r2SCAN+SOC gives holes in MoS2 (space group P63/mmc) a highest power factor normalised by the relaxation time at 900 K of 29 ×10¹⁰ W/(m K² s).
r2SCAN+rVV10 with HSE06 band edges gives a Mgᵢ center in barium magnesium telluride BaMgTe₂ (space group Pnma) (Δμ at the growth limit of lowest defect ΔHf) (remark: further charges may be stable) a ΔHf (EF = E_VBM + Eg/2) of 0.58 eV.
DFT (r2SCAN) predicts that the intermetallic Sc₅NiPd₄(001) surface (space group P4/mmm) (Pd termination above Sc, Pd, Sc, Pd, Sc and Ni) has an E_vac − EF of 4.50 eV.
r2SCAN+rVV10 shifted to the HSE06 gap predicts that C₂₀H₃₆Sn₂ (space group P-1) has a principal refractive index at 589 nm (14° from b) of 1.69, a real part of the refractive index at 589 nm with the electric field 49° off the a axis of 1.81 and a RI at 589 nm (30° from the c axis) of 1.91.
r2SCAN+rVV10 shifted to the HSE06 gap gives the magnesium aluminum telluride MgAl₂Te₄ (space group I-4) a lowest photon energy with direct absorption coefficient α_dir ≥ 1 μm⁻¹ of 3.25 eV, a theoretical absorption onset relative to the band gap of 0.32 eV, a lowest photon energy with direct absorption coefficient α_dir ≥ 10 μm⁻¹ of 3.60 eV, an absorption coefficient at 589 nm from direct transitions of 0.00 per μm and a maximum theoretical PV efficiency for a 0.5-micrometer-thick absorber (direct absorption only) of 2.8 %.
DFT (r2SCAN) predicts that the strontium gadolinium oxide SrGd₂O₄ (space group Fd-3m) (T = 600 K) has a 100 × F_cubic/F_harmonic at classical thermal displacements of 23, a percentage contribution of four-phonon processes to the scattering of heat-carrying phonons of 7 and a 100 × κC/(κP + κC) of 8.
r2SCAN+rVV10 gives La₄Si₄I₃ (space group C2/m) a 5d orbital population per La atom (occupied states) of 2.2, a La 5d-band center vs. EF (occupied states) of -2.83 eV, a 4f orbital population per La atom (occupied states) of 0.2, a La 4f-band center vs. EF (occupied states) of -2.12 eV, a 3p orbital population per Si atom (occupied states) of 2.8 and a Si 3p-band center vs. EF (occupied states) of -3.23 eV.
DFT (r2SCAN) gives intermetallic Y₃Cu₂Ga₄ (space group C2/m) a C44 of 66.0 GPa, a C55 of 44.3 GPa, a C66 of 65.0 GPa, a C15 of -19.7 GPa, a C25 of 0.8 GPa and a C35 of -20.2 GPa.
RPBE predicts that Ru2VSi (space group Fm-3m) has a μ_spin(V) of 0.86 μB.
r2SCAN+U predicts that the cesium beryllium molybdenum fluoride CsBe₂MoF₈ (space group R-3) has an electron effective mass mn* (density of states) of 30 m_e, a conduction band effective density of states Nc at room temperature of 4.2e+21 cm⁻³, a CB1–CB2 separation within the CBM spin channel of 0.00 eV, an energy offset to the CBM of the other spin channel of 0.14 eV, a valence band DOS mass of 23 m_e and a Nv at room temperature of 2.8e+21 cm⁻³.
PET-MAD-S 1.6 (machine-learned potential) predicts that the molybdenum phosphide Mo₂P₃ (space group P-6m2) (remark: without LO-TO splitting) has a highest Γ-point phonon frequency of 549 cm⁻¹.
DFT (r2SCAN) gives the strontium yttrium copper oxide Sr₃YCu₈O₁₆ (space group P-4) a mean atomic volume of 11.6 A^3/atom.
DFT (r2SCAN) predicts that the cadmium rhodium plutonium oxide CdRhPuO₆ (space group P-31c) has a Pu spin moment magnitude (with SOC) of 1.20 μB.
DFT (r2SCAN) predicts that MgCu8In3 (space group R3m) has a mean Bader charge on magnesium atoms of 1.61 e, a mean Bader charge on copper atoms of -0.31 e and a mean Bader charge on indium atoms of 0.29 e.
DFT (r2SCAN) gives La2NiPdSb2 (space group P-6m2) a L* value of 71, an a* (CIELAB colour) of 5, a b* value of 2 and a C* value in CIELAB color space of 6.
DFT (r2SCAN) gives GeNb₂O₆ (space group Cc) a nearest-neighbour Nb–O distance of 1.81 Å and a nearest-neighbour Ge–O distance of 1.90 Å.
DFT (r2SCAN) gives the (114) surface plane of titanium platinum beryllium silicide TiPt₇BeSi (space group I4mm) an E_surf of 1.92 J/m2.
phonons at Γ and the response to a field (r2SCAN) gives NaCl-type MgSe a static relative permittivity supplied to AMSET of 17.1 and a ħω_po of 39 meV.
r2SCAN+U predicts that Rb2CoPdCl6 (space group R-3m) has a 3p orbital population per Cl atom (occupied states) of 5.6 and a band center ε_3p − E_VBM of occupied Cl states of -2.12 eV.
DFT (r2SCAN) gives CsSrSbO₃ (space group P3) a mean atomic volume of 22.3 A^3/atom.
DFT (r2SCAN) predicts that Eu(HF)(BF₄)₂F (space group P2₁/m) has an electric field gradient (EFG) Vzz at hydrogen nuclei of 3.19 ×10²¹ V/m², an asymmetry parameter η of the H EFG tensor of 0.03, a magnitude of CQ(H) of 0.221 MHz and a maximum hydrogen nuclear quadrupole resonance (NQR) frequency of 0.167 MHz.
DFT (r2SCAN) gives Nb₃SiN (space group Cmcm) an optical reflectivity R at 450 nm of 57 %, an optical reflectivity R at 550 nm of 56 %, an optical reflectivity R at 633 nm of 54 % and an optical reflectivity R at 650 nm of 55 %.
DFT (r2SCAN) gives YAgAu (space group Cmcm) a bare plasma frequency ωpl of 4.33 eV, a vF,rms of 6.45 ×10⁵ m/s, a ρ0 × λ of 18.2 ×10⁻¹⁶ Ω m², a smallest principal plasma frequency of 4.21 eV, a max. plasma freq. of 4.48 eV and a resistivity × MFP along the best axis of 16.8 ×10⁻¹⁶ Ω m².
RPBE predicts that yttrium iron garnet (Y₃Fe₅O₁₂) has an E_f of -2.04 eV atom⁻¹. Experimentally, it has a formation enthalpy of -4980 kJ/mol, or -2.58 eV/atom (cubic garnet, powder, 298 K, oxide melt drop solution calorimetry).